{"compound": "AgPt2Ga", "space_group": "I4/mmm", "system": "on the lattice of MgPt2Ga", "method": "MS2", "N(E) within ~0.2 eV of EF [states/eV per atom]": 0.258, "mean magnitude of the group velocity on the Fermi surface [10⁵ m/s]": 9.767}
{"compound": "DyZn5Al3", "space_group": "I4/mmm, No. 139", "method": "r2SCAN", "ωp [eV]": 3.39, "square root of the mean-square Fermi velocity [×10⁵ m/s]": 5.68, "figure of merit ρ0λ [×10⁻¹⁶ Ω m²]": 27.1, "smallest intraband plasma frequency [eV]": 3.14, "maximum plasma energy ħω_p [eV]": 3.84, "resistivity–mean free path product along the best axis [×10⁻¹⁶ Ω m²]": 22.8}
{"compound": "MgZnO2", "space_group": "C2/m, No. 12", "system": "-3% [010] uniaxial strain, lateral dimensions fixed", "method": "PBEsol", "total energy per atom referenced to zero strain [meV/atom]": 9.765, "uniaxial stress (+ tensile, − compressive) [GPa]": -10.23}
{"compound": "bismuth telluride", "space_group": "Fmm2, No. 42", "method": "HSE06 + spin-orbit coupling", "undoped conductivity σ along lattice vector a divided by scattering time τ at room temperature [×10¹⁸ per Ω m s]": 0.16, "undoped conductivity σ along lattice vector a divided by scattering time τ at 600 K [×10¹⁸ per Ω m s]": 2.1, "undoped conductivity σ along lattice vector a divided by scattering time τ at 900 K [×10¹⁸ per Ω m s]": 5.7, "relaxation-time-normalized electrical conductivity of the undoped crystal parallel to the b axis at room temperature [×10¹⁸ per Ω m s]": 0.019, "relaxation-time-normalized electrical conductivity of the undoped crystal parallel to the b axis at 600 K [×10¹⁸ per Ω m s]": 0.30, "relaxation-time-normalized electrical conductivity of the undoped crystal parallel to the b axis at 900 K [×10¹⁸ per Ω m s]": 0.98}
{"compound": "Co2RhSe4", "space_group": "P-1, No. 2", "method": "r2SCAN", "C11 [GPa]": 169, "C12 [GPa]": 54.2, "C13 [GPa]": 71.6, "C22 [GPa]": 178, "C23 [GPa]": 57.7, "C33 [GPa]": 116}
{"compound": "PbSe(100)/LiF(100) stack", "method": "r²SCAN+rVV10", "work of separation W_sep [J m-2]": 0.293, "shortest nearest-neighbour distance across the interface [Å]": 3.09, "interface dipole [eV]": 0.395}
{"compound": "aluminum monoxycarbide", "space_group": "Pna21, No. 33", "method": "r2SCAN", "C11 [GPa]": 320, "C12 [GPa]": 100, "C13 [GPa]": 110, "C22 [GPa]": 312, "C23 [GPa]": 81.2, "C33 [GPa]": 277}
{"compound": "potassium hexafluoroarsenate", "space_group": "R-3m, No. 166", "system": "S_F defect", "method": "r²SCAN with HSE06 band edges", "remark": "further charges may be stable", "E_ZPL (hole capture, initial charge -1) [eV]": 5.77, "E_rel (h⁺ capture at q = -1) [eV]": 1.32, "mean phonon energy Eph for capture of a hole by the -1 charge state [meV]": 53, "Huang–Rhys factor (lower bound) for hole capture in the -1 charge state": 25.1, "classical hole capture barrier from the configuration coordinate diagram (initial charge -1) [eV]": 3.76, "luminescence peak if a centre of charge -1 captures a hole radiatively [eV]": 4.45}
{"compound": "Y6SnSb2", "space_group": "P-62m, No. 189", "method": "r²SCAN+rVV10", "magnetic moment on the tin atom [Bohr magnetons]": -0.06}
{"compound": "YAl7N8", "space_group": "Cm, No. 8", "method": "Boltzmann equation in r²SCAN", "ratio of κL in the most conductive direction to that in the least conductive at room temperature (Boltzmann transport, r²SCAN)": 1.10, "r2SCAN phonon thermal conductivity κph in the direction of poorest heat conduction at room temperature [W/m-K]": 39.1, "mean fractional phonon linewidth at room temperature from r²SCAN Boltzmann transport calculations [%]": 0.40, "directionally averaged lattice thermal conductivity κL at room temperature from the r2SCAN phonon BTE [W/m-K]": 41.01}
{"compound": "C9H7FO2S", "space_group": "P-1, No. 2", "method": "r²SCAN+rVV10", "main component Vzz of the EFG tensor at S [×10²¹ V/m²]": -0.95, "asymmetry parameter of the electric field gradient at S": 0.61, "magnitude of e²qQ/h at the S site [MHz]": 1.59, "highest-frequency S NQR line [MHz]": 0.843, "main component Vzz of the EFG tensor at F [×10²¹ V/m²]": 27.1, "asymmetry parameter of the electric field gradient at F": 0.20}
{"compound": "Y2NiPt4Al3", "space_group": "P-4m2, No. 115", "method": "r2SCAN", "C11 [GPa]": 179, "C12 [GPa]": 132, "C13 [GPa]": 120, "C33 [GPa]": 196, "C44 [GPa]": 41.8, "C66 [GPa]": 69.6}
{"compound": "Li2NiNpO6", "space_group": "P1, No. 1", "system": "Mössbauer hyperfine parameters of 237Np", "method": "r2SCAN", "Np Mössbauer isomer shift with respect to NpAl2 [mm/s]": -82}
{"compound": "VMnNi2", "space_group": "P4/mmm, No. 123", "method": "r2SCAN", "Fermi-level density of states [per eV per atom]": 0.38}
{"compound": "zinc aluminum selenide", "space_group": "P-42m, No. 111", "system": "uniaxial strain ε = +1.5% along [110]", "method": "r²SCAN+rVV10", "calculated lowest direct band-gap energy E_dir [eV]": 2.608, "experiment": "unstrained ZnAl2Se4 (I-4): band gap 3.52 eV (13 K, optical energy gap)"}
{"compound": "crystalline HfZr/a-Al2O3, interfacial oxygen 2 nm⁻²", "method": "r2SCAN", "remark": "a learned potential made the glass; this method failed its lab check", "effective work function [eV]": 3.669}
{"compound": "sodium chlorate", "space_group": "P213, No. 198", "method": "r2SCAN", "first-order pressure coefficient of the electronic gap [meV/GPa]": -16.9, "calculated band-gap deformation potential dE_g/d ln V [eV]": 0.52, "calculated volume deformation potential of the minimum direct band gap [eV]": 0.52, "inverse volume compressibility [GPa]": 30.6, "experiment": "bulk modulus 25.6 GPa (single crystal, 298 K, from single-crystal elastic constants)"}
{"compound": "CsPaGeO5", "space_group": "C2/c, No. 15", "method": "r²SCAN shifted to the HSE06 gap", "static refractive index n(0)": 1.83, "optical permittivity ε_opt": 3.33, "refractive index at 589 nm": 1.85, "Δn (long-wavelength limit)": 0.051, "birefringence at 589 nm": 0.053, "reciprocal dispersive power": 40}
{"compound": "Sb3AsS6", "space_group": "Pmc21, No. 26", "method": "r²SCAN+rVV10", "NN As–S separation [Å]": 2.27, "NN Sb–S separation [Å]": 2.46}
{"compound": "β-magnesium pyrophosphate", "system": "Cu_Mg defect, growth conditions giving the lowest defect formation energy", "method": "r²SCAN with HSE06 band edges", "E_form (EF at midgap) [eV]": 0.31}
{"compound": "Ce3MnBi5", "space_group": "P63/mcm, No. 193", "method": "r²SCAN+rVV10", "ε′(633 nm)": 2.9, "imaginary part of the dielectric function at 633 nm": 22}
{"compound": "Cu3Mn2F12·12H2O", "space_group": "P-1, No. 2", "method": "r²SCAN+U", "C24 [GPa]": -3.8, "C25 [GPa]": 3.3, "C26 [GPa]": -5.2, "C34 [GPa]": 5.4, "C35 [GPa]": 3.0, "C36 [GPa]": -3.7}
{"compound": "bulk 2H-tungsten disulfide", "system": "diffusion of interstitial Ti, q=+1, unpaired electrons: 3", "method": "r2SCAN", "remark": "this method missed its lab check", "energy barrier for diffusion within the (0 0 1) plane [eV]": 0.84}
{"compound": "θ-alumina", "system": "diffusion of Al-site Sn via Al vacancies, q=-2", "method": "HSE06", "remark": "The r2SCAN search in the smaller supercell gave a path whose top lies 0.3 eV above this path's highest saddle in that same cell; this method missed its lab check", "barrier height for migration in the [0 1 0] direction [eV]": 2.69}